{"formula": "KRhSe2", "sg": "R-3m", "case": "on the lattice of RbRhSe2", "xc": "MN15", "calculated min. direct gap [eV]": 3.368}
{"formula": "Li2NpTiS4", "sg": "P2/m", "xc": "r²SCAN shifted to the HSE06 gap", "calculated absorption threshold measured from the band-gap energy [eV]": 0.30, "direct absorption edge (α = 10 μm⁻¹) [eV]": 0.52, "optical absorption coefficient for vertical transitions at a wavelength of 589 nm [per μm]": 5.9, "photovoltaic efficiency limit of a 0.5 μm film from direct optical transitions [%]": 0.7}
{"formula": "Cd2SeTe", "sg": "I-42d", "xc": "PET-OMAD-S (machine-learned potential)", "remark": "without LO-TO splitting", "highest optical phonon frequency at Γ [cm-1]": 181}
{"formula": "Y2RuAg2", "sg": "I4/mmm", "xc": "r2SCAN", "remark": "metallic, and in good metals electrons carry most of the heat", "Pugh's ductility index (B/G)": 2.30, "P-wave velocity VP [km s⁻¹]": 4.35, "speed of sound (transverse waves) [km s⁻¹]": 2.28, "average sound speed v_avg [km s⁻¹]": 2.55, "Debye temperature θD [K]": 277, "glass limit of κ_lat [W/m-K]": 0.66}
{"formula": "La5Al2Se2", "sg": "Cmce", "xc": "r²SCAN+rVV10", "average Bader charge of La [e]": 1.17, "average Bader charge of Al [e]": -1.43, "average Bader charge of Se [e]": -1.50}
{"formula": "MnCu5Sn2", "sg": "P4/mmm", "xc": "r2SCAN", "average Bader charge of Mn [e]": 0.61, "average Bader charge of Cu [e]": -0.14, "average Bader charge of Sn [e]": 0.06}
{"formula": "Sr2MgNi3Ge4", "sg": "P-4m2", "xc": "r2SCAN", "C11 [GPa]": 147, "C12 [GPa]": 40.3, "C13 [GPa]": 61.7, "C33 [GPa]": 131, "C44 [GPa]": 54.5, "C66 [GPa]": 34.8}
{"formula": "ZrSn2O6", "sg": "P4_2/mnm", "case": "temperature: 300", "xc": "Boltzmann equation in r²SCAN", "κl,avg (300 K, phonon BTE, r2SCAN) [W/m-K]": 25.07, "lowest directional κL at room temperature (r2SCAN, phonon BTE) [W/m-K]": 22.76, "ratio of κL in the most conductive direction to that in the least conductive at room temperature (Boltzmann transport, r²SCAN)": 1.30, "⟨Γ/ω⟩ (phonon BTE, r2SCAN, 300 K) [%]": 1.10, "relative coherence contribution to the lattice thermal conductivity at room temperature (BTE, r2SCAN) [%]": 2.00}
{"formula": "Sc12Ni6P", "sg": "Im-3", "xc": "r2SCAN", "interband ε2 at 0.5 eV": 27, "interband ε2 at 0.75 eV": 58, "interband ε2 at 1 eV": 39, "interband ε2 at 1.25 eV": 30, "interband ε2 at 1.5 eV": 21, "interband ε2 at 2 eV": 20}
{"formula": "Ti3Al", "sg": "Pm-3n", "xc": "r2SCAN", "real part of the dielectric function at 633 nm": -8.5, "dielectric loss factor ε″ at 633 nm wavelength": 22}
{"formula": "alpha-TeO2", "xc": "HSE06", "calculated min. direct gap [eV]": 4.218, "measured": "smallest direct gap = 3.79 eV (alpha-TeO2 (paratellurite), powder, diffuse reflectance spectroscopy)"}
{"formula": "half-Heusler ZrRhBi", "case": "T = 600 K", "xc": "r2SCAN", "third- to second-order force ratio F3/F2 in percent at classical thermal displacements": 19, "four-phonon percentage of the total scattering rate of heat-carrying phonons": 7, "coherences' conductivity κC as a percentage of total lattice thermal conductivity": 1}
{"formula": "Cr2FeIr3", "sg": "Cmmm", "xc": "r2SCAN", "principal component of the electric field gradient at the chromium site [×10²¹ V/m²]": -1.18, "EFG asymmetry (Cr)": 0.20, "absolute value of the nuclear quadrupole coupling constant of chromium [MHz]": 4.29, "frequency of the uppermost Cr NQR line [MHz]": 2.16, "principal component of the electric field gradient at the iron site [×10²¹ V/m²]": -1.09, "EFG asymmetry (Fe)": 0.82}
{"formula": "Ca3FeRhO6", "sg": "R-3c", "xc": "r²SCAN+U", "Curie–Weiss temperature [K]": -6.7, "measured": "Curie-Weiss temperature = -20 K (for Fe, by magnetic susceptibility, on a polycrystal)"}
{"formula": "La3Ni3Zn", "sg": "Cmcm", "case": "neutral Zn vacancy, Zn-rich", "xc": "r2SCAN", "remark": "ends as Ni on Zn's site beside a vacancy of Ni", "unrelaxed defect formation energy [eV]": 1.83, "variation of the total magnetic moment [Bohr magnetons]": 0.0}
{"formula": "Sc4AuZn3", "sg": "P4/mmm", "xc": "r2SCAN", "interband ε2 at 0.5 eV": 39, "interband ε2 at 0.75 eV": 25, "interband ε2 at 1 eV": 15, "interband ε2 at 1.25 eV": 16, "interband ε2 at 1.5 eV": 18, "interband ε2 at 2 eV": 14}
{"formula": "YNi3AlB", "sg": "P6/mmm", "xc": "r2SCAN", "principal component of the electric field gradient at the nickel site [×10²¹ V/m²]": 1.00, "EFG asymmetry (Ni)": 0.97, "absolute value of the nuclear quadrupole coupling constant of nickel [MHz]": 3.90, "frequency of the uppermost Ni NQR line [MHz]": 2.24, "principal component of the electric field gradient at the aluminum site [×10²¹ V/m²]": -2.25, "EFG asymmetry (Al)": 0.00}
{"formula": "BaGa2P2O7", "sg": "R32", "xc": "r2SCAN", "remark": "doubtful: the cell's symmetry or starting geometry may have kept it from a lower structure", "electron band mass [m0]": 2.14}
{"formula": "Sr4EuCl10", "sg": "I4/mmm", "xc": "r²SCAN+rVV10", "conduction-band density-of-states effective mass [m0]": 0.70, "effective conduction band density of states (300 K) [per cm³]": 1.5e+19, "splitting between the lowest CB and the next like-spin CB [eV]": 0.07, "separation between Ec↑ and Ec↓ [eV]": 0.24, "density-of-states mass md* for holes [m0]": 10, "NV (300 K) [per cm³]": 8.4e+20}
{"formula": "SnFe3Ge2", "sg": "P6/mmm", "xc": "r2SCAN", "remark": "without LO-TO splitting", "highest optical phonon frequency at Γ [cm-1]": 300}
{"formula": "Ti2Ni2RhIrAl2", "sg": "P-4m2", "xc": "r2SCAN", "incompressibility [GPa]": 200}
{"formula": "DyBi2O4Cl", "sg": "P4/mmm", "case": "holes", "xc": "HSE06", "600 K Seebeck coefficient when doped to 1e+18 carriers per cubic centimeter [uV/K]": 667, "600 K Seebeck coefficient when doped to 1e+19 carriers per cubic centimeter [uV/K]": 469, "600 K Seebeck coefficient when doped to 1e+20 carriers per cubic centimeter [uV/K]": 277, "600 K Seebeck coefficient when doped to 1e+21 carriers per cubic centimeter [uV/K]": 124}
{"formula": "ZnAu2GeTe4", "sg": "I-42m", "xc": "r²SCAN+rVV10", "absolute value of the nuclear quadrupole coupling constant of germanium [MHz]": 6.40, "frequency of the uppermost Ge NQR line [MHz]": 1.07, "principal component of the electric field gradient at the tellurium site [×10²¹ V/m²]": 39.0, "EFG asymmetry (Te)": 0.20}
{"formula": "V3Rh7", "sg": "C2/m", "case": "(100) surface, 13.3 Å film", "xc": "PBEsol", "surface energy [J/m^2]": 2.81}